First-principles data

calcium gold nitride (Ca₃AuN) [R3̄c]; DFT (r2SCAN); ΔH_f: -0.85 eV atom⁻¹
cadmium manganese bromide (CdMn₃Br₈) [R3̄m]; r2SCAN+U+rVV10; splitting between the top valence band and the next same-spin band: 0.00 eV
Sr3Ru4Sn4 [I-42m], neutral Ru vacancy, 33-atom cell, from the pure elements; hybrid DFT (HSE06) (remark: doubtful: it includes the strain energy of another functional's geometry); ΔE_f: 0.92 eV
Ge5F12 [P21/c]; r2SCAN+rVV10; electron m* (∥ b): 1.4 m0; m_e* (⊥ ab): 1.5 m0; a-axis electron effective mass: 4.5 m0
Zn₂CdMgBa₂Se₆ [C2/m]; DFT (LDA); average electron effective mass: 0.38 m0
Pb₂SrCs₂Se₂S₂ [C2/m]; PET-MAD-S 1.6+D3(BJ) (machine-learned potential) (remark: without LO-TO splitting); highest Γ-point phonon frequency: 264 cm^-1
Fe6NiP4 [P-6m2]; DFT (r2SCAN); iron 3d density of states at the Fermi energy per eV per iron atom: 0.69; nickel 3d density of states at the Fermi energy per eV per nickel atom: 0.54; phosphorus 3p density of states at the Fermi energy per eV per phosphorus atom: 0.13
platinum titanium oxide (PtTi₄O₁₀) [I4₁/a]; hybrid DFT (HSE06); theoretical band gap: 3.03 eV
Ni₂Pd₈Cu intermetallic [C2/m]; r2SCAN + spin-orbit coupling; orbital moment μ_L of Ni for b-axis magnetisation: 0.069 Bohr magnetons; orbital moment μ_L of Cu for b-axis magnetisation: 0.002 Bohr magnetons
Sc₂MgAl intermetallic [P4/mmm]; DFT (r2SCAN); principal component of the electric field gradient at the scandium site: 0.41 ×10²¹ V/m²; EFG asymmetry parameter η at the Sc site: 0.00; size of the Sc NMR quadrupolar coupling C_Q: 2.19 MHz; highest-frequency Sc NQR line: 0.469 MHz; principal component of the electric field gradient at the magnesium site: -0.72 ×10²¹ V/m²; EFG asymmetry parameter η at the Mg site: 0.00
Sn₂Be₂As₃P (111̄) [C2], As termination above Sn, from the bulk band edges; DFT (r2SCAN); surface ionization potential: 5.18 eV
In₈TeS₂Se₅, V_In× center (site 1 of 8) in a sheet, cell size N_atoms = 32; hybrid DFT (HSE06); theoretical widest gap in the density of states around E_F: 1.116 eV; theoretical occupied-unoccupied gap: 0.000 eV
tantalum vanadium silicide (Ta₃V₇Si₆) [P6̄2m]; DFT (r2SCAN); d ln M/d ln V: 3.75; bulk modulus under hydrostatic loading: 197 GPa
Mg₂Sc intermetallic [Fd3̄m]; DFT (r2SCAN); density of states within about 0.2 eV of the Fermi energy: 1.024 states/eV per atom
CaRu2P2 [I4/mmm]; PET-OMat-S (machine-learned potential); volume per atom: 16.3 Å3/atom
La3Se4 [I-43d]; DFT (r2SCAN); longitudinal acoustic velocity (v_L): 3.91 km/s
HgAg₂GeS₄ [I4̄2m], holes; r2SCAN + spin-orbit coupling (remark: The undoped crystal's own electrons and holes change the coefficient by 10 μV/K or more up to 10¹⁸ per cm³ at 600 K and up to 10¹⁹ at 900 K, and the second set's often at heavier doping and lower temperature too. Those values, of which some even have their sign reversed, hang on the gap, and on giving electrons and holes the same relaxation time. r2SCAN usually makes a gap too narrow. HSE06 gives these bands a gap of 1.22 eV); thermoelectric power at room temperature and a carrier density of 1e+18 cm⁻³: 592 μV K⁻¹; thermoelectric power at room temperature and a carrier density of 1e+19 cm⁻³: 399 μV K⁻¹; thermoelectric power at room temperature and a carrier density of 1e+20 cm⁻³: 228 μV K⁻¹; thermoelectric power at room temperature and a carrier density of 1e+21 cm⁻³: 93 μV K⁻¹
BiTeCl [P63mc], on the r2SCAN+rVV10 structure; G0W0@HSE06; theoretical min. direct gap: 2.22 eV; vs experiment: band gap = 0.77 eV (an absorption edge that doping may raise slightly, at 5 K, by infrared transmission, on thin flakes)
CoB (cobalt monoboride) [I4₁/amd]; DFT (r2SCAN); plasma frequency: 3.18 eV; Fermi velocity v_F (rms): 2.80 ×10⁵ m/s; figure of merit ρ_0λ: 14.5 ×10⁻¹⁶ Ω m²; plasma frequency along the direction where it is lowest: 2.18 eV; largest principal plasma frequency: 3.58 eV; resistivity × MFP along the best axis: 11.5 ×10⁻¹⁶ Ω m²
MgHgCl2 [R-3m]; hybrid DFT (HSE06); theoretical min. direct gap: 2.56 eV; theoretical E_g^SOC: 1.89 eV; theoretical smallest direct gap including spin–orbit coupling (SOC): 2.43 eV
TaSe2S [Cmcm]; r2SCAN+rVV10; theoretical band gap: 0.00 eV
Ti2Ir2Au [P4/mbm]; DFT (r2SCAN); interband ε_2 at 3 eV: 20; interband ε_2 at 5 eV: 13
barium copper zirconium sulfide (BaCu₂ZrS₄) [I222]; DFT (r2SCAN) (remark: signs depend on the cell's orientation); second-order nonlinear coefficient d14: -16.7 pm/V
Co₂Zn₂AlSn intermetallic [Amm2]; DFT-PBEsol; ΔH_f: -0.17 eV atom⁻¹